Calculated properties

[DFT-HSE06] Tl2CdSnTe4 [I-42m, tetragonal]: energy of formation = -0.27 eV/atom
[optB88-vdW] Zr2Pt6B [Fm-3m]: lowest optical phonon at the zone centre (negative if imaginary) = 29.60 cm⁻¹
[DFT-r2SCAN] BaIn [Cmmm, orthorhombic]: mean Bader basin volume (Ba) = 31.3 Å³, mean Bader basin volume (In) = 44.2 Å³
[r2SCAN+rVV10] Na2PaPuTe4 [P2/m, monoclinic]: nearest neighbours (Pa–Te) = 3.12 Å, nearest neighbours (Pu–Te) = 3.17 Å, nearest neighbours (Na–Te) = 3.19 Å
[r2SCAN with HSE06 band edges] SrCuScS3 [Cmcm, orthorhombic], point defect Cu_{Sr}, at the chemical potential limit most favorable to the defect: formation energy with Fermi level in mid gap = 0.20 eV
[DFT-r2SCAN] Mg5Rh6As [Immm]: interband ε2 (0.5 eV) = 46, interband ε2 (0.75 eV) = 31, interband ε2 (1 eV) = 29, interband ε2 (1.25 eV) = 19, interband ε2 (1.5 eV) = 19, interband ε2 (2 eV) = 17
[DFT-HSE06] AcLuSe3 [Cmcm, orthorhombic]: lowest optical phonon at the zone centre (negative if imaginary) = 47.37 cm⁻¹
[HISS] YSI [Pmmn, orthorhombic], atomically thin sheet, layer count 2: calculated band gap = 4.15 eV
[DFT-HSE06] BSF [P21/m, monoclinic]: calculated least direct gap = 4.18 eV, calculated band gap with spin-orbit coupling = 4.08 eV
[DFT-r2SCAN] BaPtSnSi2 [I4mm, tetragonal]: resistivity times mean free path along worst axis = 25.7 ×10⁻¹⁶ Ω m²
[DFT-r2SCAN] K2ThTeO6 [Fm-3m]: highest phonon frequency = 799 cm-1, mean phonon frequency = 304 cm-1, Debye temperature of the mean phonon frequency = 583 K, widest phonon gap = 132 cm-1, zero point energy = 56.5 meV/atom, isochoric specific heat at 298 K = 0.380 J/(g K)
[PET-MAD-S 1.6+D3(BJ) (machine-learned potential)] Ta2O5 [Cmmm, orthorhombic]: volume = 13.7 Å³/atom; vs expt.: Ta2O5 (Pmmm): volume = 12.73 Å³/atom (diffraction)
[r2SCAN+rVV10] amorphous Se83Sb10Ge7 (remark: a learned potential made the glass): density = 4.48 g/cm³
[DFT-HSE06] Lu4N2S3 [C2/m, monoclinic]: calculated band gap = 2.39 eV
[DFT-r2SCAN] K2Hf(PO4)2 [P-3]: energy of formation = -2.84 eV/atom
[r2SCAN and r2SCAN+rVV10] alpha-ZnCl2 (remark: signs depend on the cell's orientation): electrons' part of the Pockels coefficient (r63) = -0.79 pm/V, electrons' part of the Pockels coefficient (r41) = -0.76 pm/V
[r2SCAN+rVV10 with HSE06 band edges] MoSeS [P-3m1, trigonal], point defect H_{i}, at the chemical potential limit most favorable to the defect (remark: further charges may be stable): formation energy with Fermi level in mid gap = 1.78 eV
[DFT-PBEsol] KCO2H [Cmcm, orthorhombic]: volume = 13.7 Å³/atom
[DFT-r2SCAN] PtSnSe [Pca21, orthorhombic]: energy above hull = 0.0 meV/atom, cohesive energy = 4.46 eV/atom, density = 10.35 g/cm³, formation energy with spin-orbit coupling = -0.621 eV/atom
[DFT-r2SCAN] Ba3Pt2Zn4 [C2/m, monoclinic]: colour CIELAB (L*) = 77, colour CIELAB (a*) = 0.00, colour CIELAB (b*) = 10, colour CIELAB (C*) = 10
[DFT-PBEsol] CeAuOS [Cmme, orthorhombic], +1.8% shear, axes [010] and [001]: net moment = 0.22 μB/atom
[r2SCAN+rVV10] MoRh2Cu [I4/mmm]: volume = 13.5 Å³/atom
[DFT-PBEsol] KP2BiS6 [P21, monoclinic], point defect Se_{S} (site 2 of 6), substituted fraction x = 1/24: substitution energy = 0.36 eV
[MACE-MPA-0 (machine-learned potential)] Pb5Si10C [P3m1, trigonal]: energy of formation = 0.40 eV/atom
[r2SCAN+rVV10] LaPuBr5 [P21/m, monoclinic]: field gradient Vzz (La) = -4.48 ×10²¹ V/m², field gradient's asymmetry (La) = 0.65, quadrupole coupling size (La) = 22.3 MHz, highest NQR line (La) = 4.57 MHz
[PBEsol+DMFT] LiAg2MoO3F3 [R3, rhombohedral], using the Na2LiMoO3F3 cell parameters: largest lasting moment of a d shell in the paramagnet = 0.047 μB, largest instantaneous moment of a d shell = 1.546 μB
[DFT-r2SCAN] CaCrF5 [C2/m], Fe substituting for Cr (site 1 of 2), 1 in 4: lattice constant a = 7.565 Å, lattice constant b = 8.164 Å, lattice constant c = 7.567 Å, mean distance from the doped site to its 6 nearest neighbours = 1.926 Å, change in volume per atom = 0.464 %
[DFT-r2SCAN] Mn4CuGaC2 [P-6m2, hexagonal]: volume = 11.1 Å³/atom
[DFT-r2SCAN] LaO2 [Amm2, orthorhombic]: lowest optical phonon at the zone centre (negative if imaginary) = 110.7 cm⁻¹, mean lattice thermal conductivity at 300 K = 8.307 W/(m K), mean lattice thermal conductivity at 300 K with a single isotope of each element = 8.314 W/(m K)
[r2SCAN with HSE06 band edges] defect chalcopyrite ZnGa2S4 [I-4], Ga vacancy, site 2b at 0 0 0.5 (remark: further charges may be stable): unpaired electrons (charge +3) = 0.00, unpaired electrons (charge +2) = 1, unpaired electrons (charge +1) = 0.00, unpaired electrons (charge -1) = 2, unpaired electrons (charge -2) = 1, unpaired electrons (charge -3) = 0.00
[DFT-r2SCAN] SrCu2Zn9 [I41/amd, tetragonal]: reflectance (450 nm) = 70 %, reflectance (550 nm) = 70 %, reflectance (633 nm) = 66 %, reflectance (650 nm) = 66 %
[SevenNet-l3i5 (machine-learned potential)] Sn2LaTaO6 [R-3]: elastic constant C11 = 68.45 GPa, elastic constant C12 = 70.32 GPa, elastic constant C13 = 21.22 GPa, elastic constant C33 = 96.40 GPa, elastic constant C44 = 42.52 GPa